| formula | symmetry | case | lab value | functional | remark | result |
|---|---|---|---|---|---|---|
| HfNiBi | #216 | biaxial ε$_{∥}$ = +1.5%, (110) plane | - | PBEsol+DMFT | - | electronic specific-heat coefficient γ 4.059 mJ/(mol K²) |
| V3OF5 | C2/m | - | - | r2SCAN+U | - | constant-volume heat capacity at 50 K 22.5 J/(mol K); constant-volume heat capacity at 100 K 75.6 J/(mol K); constant-volume heat capacity at 200 K 151.2 J/(mol K); constant-volume heat capacity at 298 K 184.5 J/(mol K); constant-volume heat capacity at 600 K 213.3 J/(mol K); constant-volume heat capacity at 1000 K 220.5 J/(mol K) |
| Ag2NiO2 | R-3m | - | Ag2NiO2 (C2/m): Sommerfeld coefficient = 18.8 mJ/(mol K²) (below 11 K, by heat-relaxation calorimetry, on a powder) | r2SCAN+U | - | energy above hull (E$_{hull}$) 32 meV per atom; density of states at the Fermi level 0.29 per eV per atom; bare Sommerfeld coefficient 3.40 mJ/(mol K²); crystallographic density D$_{x}$ 8.55 g/cm3 |
| SrFeRuO6 | P312 | - | - | r2SCAN+U | - | constant-volume heat capacity at 50 K 27.0 J/(mol K); constant-volume heat capacity at 100 K 66.6 J/(mol K); constant-volume heat capacity at 200 K 131.4 J/(mol K); constant-volume heat capacity at 298 K 168.3 J/(mol K); constant-volume heat capacity at 600 K 207.0 J/(mol K); constant-volume heat capacity at 1000 K 217.8 J/(mol K) |
| Ca2Pt7Al12 | P-6 | - | - | r2SCAN meta-GGA | - | energy above hull (E$_{hull}$) 14 meV per atom; cohesion energy 5.16 eV/atom; density of states at the Fermi level 0.32 per eV per atom; bare Sommerfeld coefficient 16.0 mJ/(mol K²); crystallographic density D$_{x}$ 8.30 g/cm3; ΔH$_{f}$ (incl. SOC) -1.001 eV/atom |
| Y2ZrN3 | I4/mmm | - | - | PET-OMAD-S (machine-learned potential) | - | softest optical mode frequency at q = 0 (negative if unstable) 167.6 cm^-1; directionally averaged linear coefficient of thermal expansion (CTE) at 300 K 7.015 10⁻⁶/K; heat-capacity-weighted average of the mode Grüneisen parameters at 300 K 1.668; C$_{p}$ at 300 K 122.04 J/(mol K); entropy S at T = 298.15 K 118.62 J/(mol K) |
| RuAg3 | P-6m2 | on the lattice of RuRh3 | - | PBEsol+DMFT | - | electronic specific-heat coefficient γ 12.636 mJ/(mol K²) |
| La2MgNbO6 | P21/c | - | - | r2SCAN meta-GGA | - | constant-volume heat capacity at 50 K 33 J/(mol K); constant-volume heat capacity at 100 K 88 J/(mol K); constant-volume heat capacity at 200 K 166 J/(mol K); constant-volume heat capacity at 298 K 202 J/(mol K); constant-volume heat capacity at 600 K 236 J/(mol K); constant-volume heat capacity at 1000 K 244 J/(mol K) |
| NiZnTe | F-43m | - | - | PBEsol+DMFT | - | electronic specific-heat coefficient γ 2.220 mJ/(mol K²) |
| anatase (titanium(IV) oxide) (TiO2) | - | - | volume = 11.35 Å³/atom (298 K, diffraction), density = 3.9 g/cm³ (anatase), bulk modulus = 190 GPa (anatase, 298 K, isothermal), heat capacity = 54.02 J/(mol K) (anatase) | r2SCAN meta-GGA | - | V(300 K) 11.51 Å^3/atom; density at 300 K 3.84 g/cm3; bulk modulus without zero-point or thermal effects 190 GPa; B(0 K) 186 GPa; B(300 K) 185 GPa; C$_{p}$(300 K) 56.1 J/(mol K) |
| Cs2Pt3S4 | Fmmm | - | - | r2SCAN+rVV10 | - | vibrational entropy S$_{vib}$ at T = 50 K 64.8 J/(mol K); vibrational entropy S$_{vib}$ at T = 100 K 142.2 J/(mol K); vibrational entropy S$_{vib}$ at T = 200 K 257.4 J/(mol K); vibrational entropy S$_{vib}$ at T = 298 K 336.6 J/(mol K); vibrational entropy S$_{vib}$ at T = 600 K 486.9 J/(mol K); vibrational entropy S$_{vib}$ at T = 1000 K 600.3 J/(mol K) |
| Sc$_{2}$InGe$_{2}$ | #127 | - | - | r2SCAN meta-GGA | - | energy above hull (E$_{hull}$) 70 meV per atom; cohesion energy 4.29 eV/atom; density of states at the Fermi level 0.53 per eV per atom; bare Sommerfeld coefficient 6.30 mJ/(mol K²); crystallographic density D$_{x}$ 5.88 g/cm3 |
| SrIrGe | #187 | - | - | r2SCAN meta-GGA | - | energy above hull (E$_{hull}$) 62 meV per atom; cohesion energy 4.88 eV/atom; density of states at the Fermi level 0.62 per eV per atom; bare Sommerfeld coefficient 4.38 mJ/(mol K²); crystallographic density D$_{x}$ 8.22 g/cm3; ΔH$_{f}$ (incl. SOC) -0.603 eV/atom |
| CoO$_{2}$ (cobalt(IV) oxide) | #205 | - | - | r2SCAN, harmonic | - | ratio of the frequencies just above and just below the lowest phonon gap in r2SCAN (1 for a gapless spectrum) 1.03; E$_{ZPE}$ (r2SCAN) 87.2 meV per atom; vib. entropy (298 K, r2SCAN) 34.2 J/(mol K); r2SCAN harmonic volumetric specific heat at 298 K 3.48 MJ/(m³·K) |
| Pd$_{5}$Al$_{3}$ | #65 | - | - | PBEsol+DMFT | - | electronic specific-heat coefficient γ 6.512 mJ/(mol K²) |
| AuRhO$_{2}$ | #166 | - | - | r2SCAN meta-GGA | - | entropy S at T = 298.15 K 85.96 J/(mol K) |
| manganese aluminium boride MAB phase (Mn2AlB2) | - | +1% strain applied along the [100] axis | - | PBEsol+DMFT | - | electronic specific-heat coefficient γ 18.985 mJ/(mol K²) |
| ZnAlGe$_{2}$As$_{4}$ | #42 | - | - | r2SCAN meta-GGA | - | energy above hull (E$_{hull}$) 88 meV per atom; cohesion energy 3.24 eV/atom; density of states at the Fermi level 0.16 per eV per atom; bare Sommerfeld coefficient 3.04 mJ/(mol K²); crystallographic density D$_{x}$ 4.82 g/cm3 |
| KSbO$_{3}$ (potassium metaantimonate) | #148 | - | - | r2SCAN meta-GGA | - | constant-volume heat capacity at 50 K 17.5 J/(mol K); constant-volume heat capacity at 100 K 43.0 J/(mol K); constant-volume heat capacity at 200 K 77.0 J/(mol K); constant-volume heat capacity at 298 K 96.0 J/(mol K); constant-volume heat capacity at 600 K 116.0 J/(mol K); constant-volume heat capacity at 1000 K 121.5 J/(mol K) |
| NdRuGe | #129 | - | - | r2SCAN meta-GGA | - | energy above hull (E$_{hull}$) 0.0 meV per atom; density of states at the Fermi level 0.79 per eV per atom; bare Sommerfeld coefficient 5.58 mJ/(mol K²); crystallographic density D$_{x}$ 8.31 g/cm3 |
| Sr$_{2}$AlIrO$_{6}$ | #225 | - | - | r2SCAN meta-GGA | - | energy above hull (E$_{hull}$) 0.0 meV per atom; cohesion energy 5.61 eV/atom; density of states at the Fermi level 0.28 per eV per atom; bare Sommerfeld coefficient 6.5 mJ/(mol K²); crystallographic density D$_{x}$ 7.11 g/cm3; ΔH$_{f}$ (incl. SOC) -2.488 eV/atom |
| CaMg$_{2}$Rh | #62 | - | - | r2SCAN meta-GGA | - | vibrational entropy S$_{vib}$ at T = 50 K 12.0 J/(mol K); vibrational entropy S$_{vib}$ at T = 100 K 42.4 J/(mol K); vibrational entropy S$_{vib}$ at T = 200 K 94.8 J/(mol K); vibrational entropy S$_{vib}$ at T = 298 K 131.2 J/(mol K); vibrational entropy S$_{vib}$ at T = 600 K 198.4 J/(mol K); vibrational entropy S$_{vib}$ at T = 1000 K 248.8 J/(mol K) |
| AuIn$_{2}$ with 6/14 of the In sublattice occupied by Sb | - | - | - | r2SCAN meta-GGA | it fails the test of stability | reaction volume change ΔV/V$_{0}$ (elements → compound) 0.392 %; enthalpy of formation from the elements -0.116 eV/atom; energy with respect to the most stable combination of other phases 0.090 eV/atom |
| Ba4Sb6O19 | I23 | - | - | r2SCAN meta-GGA | - | constant-volume heat capacity at 50 K 96 J/(mol K); constant-volume heat capacity at 100 K 232 J/(mol K); constant-volume heat capacity at 200 K 435 J/(mol K); constant-volume heat capacity at 298 K 551 J/(mol K); constant-volume heat capacity at 600 K 670 J/(mol K); constant-volume heat capacity at 1000 K 702 J/(mol K) |
| Co$_{3}$Ag$_{2}$Cu$_{2}$ | #12 | - | - | PBEsol+DMFT | - | electronic specific-heat coefficient γ 83.09 mJ/(mol K²) |
| HfVP | #62 | - | - | r2SCAN meta-GGA | - | constant-volume heat capacity at 50 K 11.1 J/(mol K); constant-volume heat capacity at 100 K 32.4 J/(mol K); constant-volume heat capacity at 200 K 56.7 J/(mol K); constant-volume heat capacity at 298 K 65.4 J/(mol K); constant-volume heat capacity at 600 K 72.3 J/(mol K); constant-volume heat capacity at 1000 K 73.8 J/(mol K) |
| TiSiC$_{2}$ | #186 | - | - | PET-OMAD-S (machine-learned potential) | - | entropy S at T = 298.15 K 52.52 J/(mol K) |
| EuCu$_{3}$Mn$_{4}$O$_{12}$ | #204 | - | - | r2SCAN+U | - | energy above hull (E$_{hull}$) 0.0 meV per atom; density of states at the Fermi level 0.34 per eV per atom; bare Sommerfeld coefficient 16.0 mJ/(mol K²); crystallographic density D$_{x}$ 6.51 g/cm3 |
| MgNi$_{6}$In$_{6}$ | #71 | - | - | r2SCAN meta-GGA | - | energy above hull (E$_{hull}$) 66 meV per atom; cohesion energy 3.54 eV/atom; density of states at the Fermi level 0.40 per eV per atom; bare Sommerfeld coefficient 12.3 mJ/(mol K²); crystallographic density D$_{x}$ 8.48 g/cm3 |
| amorphous Si$_{0.47}$C$_{0.53}$ (2.746 g/cc) | - | - | - | r2SCAN+rVV10 | a learned potential made the glass | vibrational entropy (300 K) 1.25 k_B per atom; phonon zero-point energy 101 meV per atom |
| TaCuAl2 | P4/mmm | - | - | DFT (PBEsol) | - | softest optical mode frequency at q = 0 (negative if unstable) 128.3 cm^-1; directionally averaged linear coefficient of thermal expansion (CTE) at 300 K 9.533 10⁻⁶/K; heat-capacity-weighted average of the mode Grüneisen parameters at 300 K 1.698; C$_{p}$ at 300 K 92.04 J/(mol K); entropy S at T = 298.15 K 112.04 J/(mol K) |
| HfRuNiZn | #47 | - | - | PBEsol+DMFT | - | electronic specific-heat coefficient γ 1.772 mJ/(mol K²) |